Computed values

With PBE0@PBE, we obtain for cubic boron arsenide (F-43m, #216) (under 9 GPa pressure) a calculated smallest valence-to-conduction band gap at the same k-point of 4.811 eV. Experiment gives BAs (zinc blende, F-43m) at ambient pressure a smallest direct gap of 4.12 eV (300 K, spectroscopic ellipsometry).